Computed values

VO [P63/mmc] was studied in r2SCAN+U, where its volume equals 10 Å³ per atom. As measured, VO (Fm-3m) has a volume of 8.74 Å³/atom (diffraction). Ti2MoGe6 [C222] was studied in r2SCAN, where its volume equals 15 Å³ per atom. Within r2SCAN, tetragonal Pt₁₂ZnGa₃ [P4/mmm] is found to have a volume of 15 Å³ per atom. hexagonal TaReB₄ [P-6m2] was studied in r2SCAN, where its volume equals 10 Å³ per atom.